B2 Re1 V1 in No. 38
functional: PBEsol
min. optical phonon freq. at Γ (imag. as negative): 229.0 cm⁻¹

CaRuCuSi2 in I-4m2
functional: r²SCAN
modulus of elasticity in shear: 63.9 GPa
tensile modulus: 162 GPa
Poisson's ratio ν: 0.27
density: 5.31 g/cm³
bulk modulus (K): 116 GPa
A<sub>U</sub>: 0.21

Cu2 K6 O5 in No. 12
functional: r2SCAN+U
per-atom electron population of the occupied K(3p) states: 5.9
VBM-referenced center of mass of the occupied K 3p partial DOS: -13.54 eV
per-atom electron population of the occupied Cu(3d) states: 9.2
VBM-referenced center of mass of the occupied Cu 3d partial DOS: -3.72 eV
per-atom electron population of the occupied O(2p) states: 5.3
VBM-referenced center of mass of the occupied O 2p partial DOS: -1.76 eV

amorphous Ni36Ir28Al20P16
functional: r²SCAN
remark: a learned potential made the glass
density: 10.9 g/cm³

Br6 Hg1 Sr2 in No. 14
functional: r2SCAN+rVV10
Bader volume averaged over Sr sites: 19.4 Å³
Bader volume averaged over Hg sites: 20.6 Å³
Bader volume averaged over Br sites: 35.6 Å³

NdCoSi3 in I4mm
functional: r²SCAN
real part of the dielectric function at 633 nm: 2.1
imaginary permittivity ε″ at 633 nm: 26

Ge1 Ti1 V1 in No. 139, uniaxial strain ∥ [100]: +1%, transverse dimensions constant
functional: PBEsol
average DOS within approximately ±0.2 eV of the Fermi level: 0.571 states/eV per atom
ΔE vs. the undeformed cell: 0.908 meV/atom
longitudinal stress in uniaxial tension (+) or compression (−): 1.935 GPa

Al1 In1 Se1 Te3 Zn1 in No. 1
functional: HSE06 + SOC
intrinsic carrier concentration at 900 K: 6.2e+14 cm⁻³

Cd2 Hg1 Se3 in No. 9, missing Hg atom (v<sub>Hg</sub>), growth conditions giving the lowest defect formation energy
functional: r2SCAN+rVV10 with HSE06 band edges
remark: further charges may be stable
energy of defect formation with the Fermi level at the gap centre: 1.82 eV

Ge2 Rh3 Sc1 in No. 194
functional: r²SCAN
Ge quadrupolar coupling constant C<sub>Q</sub> (absolute value): 38.3 MHz
max. NQR freq. (Ge): 6.38 MHz

Rh1 Zn4 in No. 87
functional: r²SCAN
unscreened Drude plasma energy: 5.97 eV
lowest principal unscreened plasma frequency: 5.91 eV
energy of the lowest-lying plasmon: 14.36 eV
Q<sub>LSP</sub> (−ε′/ε″) at 633 nm: 0.16
α<sub>s</sub> (opaque sample): 39 %
daylight transmittance of a 10 nm film: 23 %

CoSn4 in Fdd2
functional: r²SCAN
L* (CIELAB colour): 85
redness (a*): -1
CIELAB b* (+ yellow, − blue): -1
metric chroma C*<sub>ab</sub>: 1

Ba1 Pt2 Si1 in No. 62
functional: r²SCAN
per-atom electron population of the occupied Ba(5p) states: 6.0
centroid of the occupied Ba 5p PDOS (E<sub>F</sub> = 0): -13.55 eV
per-atom electron population of the occupied Pt(5d) states: 9.2
centroid of the occupied Pt 5d PDOS (E<sub>F</sub> = 0): -3.46 eV
per-atom electron population of the occupied Si(3p) states: 3.0
centroid of the occupied Si 3p PDOS (E<sub>F</sub> = 0): -4.29 eV

WO<sub>3</sub>(001) on top of La<sub>2</sub>Si<sub>2</sub>O<sub>7</sub>(011)
functional: r2SCAN+rVV10 with HSE06 band edges
valence band step from the substrate to the film: -1.48 eV
conduction band step from the substrate to the film: -6.77 eV

α-V<sub>2</sub>O<sub>5</sub> in No. 59, 300 K
functional: r2SCAN+rVV10
force from third-order IFCs as % of that from second-order IFCs at classical thermal displacements: 15
percentage contribution of four-phonon processes to the scattering of heat-carrying phonons: 12
coherence contribution to lattice thermal conductivity in percent: 6

In2AlP2As in P3m1, -1.5% biaxial strain in the (0001) plane
functional: PET-MAD-S 1.6 (machine-learned potential)
directionally averaged lattice thermal conductivity κ<sub>L</sub> at room temperature: 33.24 W/(m K)
in-plane (⊥ c) lattice thermal conductivity at room temperature: 36.25 W/(m K)
lattice thermal conductivity parallel to c (300 K): 27.22 W/(m K)
directionally averaged lattice thermal conductivity at room temperature without isotope scattering: 33.33 W/(m K)

As2 La1 P3 in No. 11, substitutional S impurity at the P site (S<sub>P</sub>), atomic position 2e: 0.28, 0.25, 0.93
functional: HSE06
(−1/0) thermodynamic transition level above the valence band edge: 0.02 eV
(−1/0) thermodynamic transition level below the conduction band edge: 0.07 eV

Bi1 Ga1 O6 Se1 in No. 149
functional: LDA
calculated band gap E<sub>g</sub>: 1.5 eV

szmikite (MnSO<sub>4</sub>·H<sub>2</sub>O)
functional: r2SCAN+U
heat capacity per unit mass at constant volume and 298 K: 0.768 J/g·K

Be3N2 in P63/mmc
functional: HSE06
calculated band gap E<sub>g</sub>: 4.6 eV
measured: Be3N2 (Ia-3): band gap = 3.8 eV (film, ellipsometry)

ordered Hf<sub>0.5</sub>Zr<sub>0.5</sub>C in No. 166
functional: r²SCAN
elastic constant C<sub>11</sub>: 478 GPa
elastic constant C<sub>12</sub>: 114 GPa
elastic constant C<sub>13</sub>: 121 GPa
elastic constant C<sub>33</sub>: 472 GPa
elastic constant C<sub>44</sub>: 187 GPa
elastic constant C<sub>14</sub>: 8.1 GPa

Ag1 Al4 Ba2 Mg1 in No. 12, under uniaxial strain of -0.8% in the [010] direction
functional: r²SCAN
cell parameter a: 12.84 Å
unit cell dimension b: 4.501 Å
c: 8.092 Å
density: 3.760 g/cm³
mean nearest-neighbour distance: 2.904 Å
average transverse strain: 0.203 %

Au2 Ba3 Pt1 Sb3 in No. 155
functional: PBEsol
remark: without LO-TO splitting
highest Γ-point phonon frequency: 179 cm⁻¹

Ca3 Fe1 O6 in No. 148
functional: r2SCANh
remark: the magnetic order is undecided
net spin moment: 0.4 μB per atom

O7 Re1 Sm3 in No. 38, 300 K
functional: r²SCAN
C<sub>V</sub>: 2.43 MJ/(m³ K)

Au1 Br6 Cu1 Na2 in No. 1
functional: r2SCAN+rVV10
mean atoms-in-molecules (AIM) charge on Na: 0.88 e
mean atoms-in-molecules (AIM) charge on Cu: 0.68 e
mean atoms-in-molecules (AIM) charge on Au: 0.49 e
mean atoms-in-molecules (AIM) charge on Br: -0.49 e

BaPtIn2Ge in I4mm
functional: r²SCAN
modulus of elasticity in shear: 30.1 GPa
tensile modulus: 78.4 GPa
Poisson's ratio ν: 0.30
density: 8.43 g/cm³
bulk modulus (K): 65.5 GPa
A<sub>U</sub>: 0.10

Ga1 Y8 Zn2 in No. 12
functional: r²SCAN
mean atoms-in-molecules (AIM) charge on Y: 1.00 e
mean atoms-in-molecules (AIM) charge on Zn: -2.57 e
mean atoms-in-molecules (AIM) charge on Ga: -2.84 e

Mo2 V1(001) in No. 12, slab thickness = 8.7 Å
functional: PBEsol+DMFT
largest long-lived d-shell local moment in the paramagnetic state: 0.213 μ_B
max. instantaneous d moment: 1.903 μ_B
quasiparticle mass renormalisation: 1.183

RaMgPH in P3m1, on the lattice of RaMgAsH
functional: PET-MAD-S 1.6 (machine-learned potential)
remark: without LO-TO splitting
highest Γ-point phonon frequency: 1002 cm⁻¹

Ag1 Cu1 O8 Se2 in No. 2
functional: r2SCAN shifted to the HSE06 gap
calculated optical absorption onset relative to E<sub>g</sub>: 0.16 eV
direct absorption edge (α = 10 μm⁻¹): 2.16 eV
direct contribution to the absorption coefficient at 589 nm: 3.2 per μm
theoretical maximum power conversion efficiency of a 0.5 μm thick solar cell from direct absorption: 19.2 %

zinc-blende GaN, uniaxial strain ∥ [111]: +2.25%, transverse dimensions constant
functional: PBEsol
ΔE vs. the undeformed cell: 6.688 meV/atom
longitudinal stress in uniaxial tension (+) or compression (−): 8.401 GPa